Simulation summary

formula & symmetry & case & functional & remark & result & measured \\
\hline
Ga$_5$InMg$_7$ & Imm2 & - & DFT-r2SCAN & - & atomic volume 20.4 Å^3/atom & - \\
GaMn & R$\bar{3}$m & at a temperature of 300 K & DFT-r2SCAN & metallic, and in good metals electrons carry most of the heat; the lattice part leaves out scattering by electrons, so may be too high & lattice thermal conductivity (k$_L$) 1.6 W/(m·K); isotopically pure lattice thermal conductivity 1.6 W/(m·K); polycrystalline lattice thermal conductivity (100 nm grain size) 1.3 W/(m·K); lattice heat diffusivity 0.60 mm²/s; isochoric heat capacity per unit volume 2.68 MJ/(m³ K); specific-heat-weighted anharmonic phonon linewidth in percent of frequency 2.4 & - \\
ordered Hf$_{0.5}$Zr$_{0.5}$S$_{1.75}$Se$_{0.25}$ & Cm & 2D slab, 1-layer slab & r2SCAN+D3(BJ) & - & heat of formation -1.76 eV per atom & - \\
SnBaTe$_2$ & P2$_1$/c & - & r2SCAN+rVV10 shifted to the HSE06 gap & - & refractive index n$_b$ at 589 nm 3.98; index of refraction for 589 nm light polarized perpendicular to the bc-plane 4.02; refractive index along the c axis at 589 nm 5.87 & - \\
Cu$_3$Hf on top of a-SiO$_2$ & - & - & r2SCAN with HSE06 band edges & a learned potential made the glass; doubtful & hole barrier height 5.30 eV & - \\
Ga$_4$SrSe$_7$ & Pc & (001) slab & r2SCAN+rVV10 & - & surface energy 0.49 J/m2 & - \\
LaPuN2 & R-3m & - & DFT-r2SCAN & - & heat of formation -1.55 eV per atom & - \\
RhCoFe$_2$ & Pmma & - & DFT-r2SCAN & - & bulk elastic modulus 202 GPa & - \\
Mg5Rh4Zn & P4/mmm & - & DFT-r2SCAN & - & plasma frequency 5.59 eV; Fermi velocity v$_F$ (rms) 6.90 ×10⁵ m/s; ρλ 11.2 ×10⁻¹⁶ Ω m²; lowest plasma frequency ω$_p$ 4.97 eV; largest principal plasma frequency 5.87 eV; resistivity × MFP along the best axis 10.0 ×10⁻¹⁶ Ω m² & - \\
YbCu2Si2 & I4/mmm & - & DFT-HSE06 & - & computed energy gap 0.00 eV & band gap 0 eV (a metal, no gap) \\
NbTi$_3$B$_4$ & Amm2 & - & DFT-r2SCAN & - & G 204 GPa; modulus of elasticity 472 GPa; transverse contraction ratio 0.16; crystal density 5.38 g/cm^3; inverse volume compressibility 229 GPa; A^U 0.09 & - \\
CuLa$_3$GeS$_7$ & P6$_3$ & - & DFT-r2SCAN & - & K/G 1.90; longitudinal acoustic velocity 4.83 km s⁻¹; shear wave velocity 2.69 km s⁻¹; average elastic wave velocity v$_m$ 2.99 km s⁻¹; Debye temperature (Θ$_D$) 314 K; minimum lattice thermal conductivity κ$_{min}$ 0.70 W/(m·K) & - \\
AgRuPu$_2$ & P4/mmm & - & DFT-r2SCAN & - & atomic volume 22.3 Å^3/atom & - \\
VLi$_5$O$_4$F & Cc & - & r2SCAN+U & - & computed minimum vertical gap between the valence and conduction bands 1.42 eV & - \\
TiCu$_2$Se$_3$ & P2$_1$/m & - & r2SCAN+rVV10 & - & G 18.8 GPa; modulus of elasticity 47.7 GPa; transverse contraction ratio 0.27; crystal density 5.65 g/cm^3; inverse volume compressibility 27.2 GPa; A^U 4.4 & - \\
ordered Hf$_{0.5}$Ti$_{1.5}$Cu & P4mm & (110) slab, 4.2 Å thick layer & DFT-HSE06 & - & computed energy gap 0.00 eV & - \\
Ni0.75Cu0.25O & Fm-3m & random alloy & r2SCAN+U & - & crystal density 6.82 g/cm^3; volume expansion relative to Vegard's rule 0.6 % & - \\
VTiNaCl$_6$ & C2/c & - & r2SCAN+U & - & electron effective mass m* 24.00 m_0 & - \\
berlinite-type BPO$_4$ & - & - & DFT-r2SCAN & - & largest thickness-shear coupling k² 0.6 %; maximum effective transverse piezoelectric stress constant of a clamped thin film 0.18 C/m2; largest energy harvesting figure of merit e$_{31}$,f²/ε 0.63 GPa & - \\
AlCu & C2/m & - & DFT-r2SCAN & - & real part of the dielectric constant at a wavelength of 633 nm -6.2; imaginary part of the dielectric function at 633 nm 39 & - \\
BeCaGe & F$\bar{4}$3m & - & HSEsol & - & computed E$_g$ (direct) 1.974 eV & - \\
LaCuS2 & P3m1 & (11-20) surface, 10.1 Å film & r2SCAN+rVV10 & - & surface IP 4.10 eV & - \\
fluorite-type AmO$_2$ & - & biaxially strained by +2.25% in the (001) plane & PBEsol+SOC & doubtful & DOS within ~0.2 eV of E$_F$ 1.083 states/eV per atom & - \\
Ga$_2$GeO$_4$F$_2$ & Pnma & - & DFT-HSE06 & - & heat of formation -2.16 eV per atom & - \\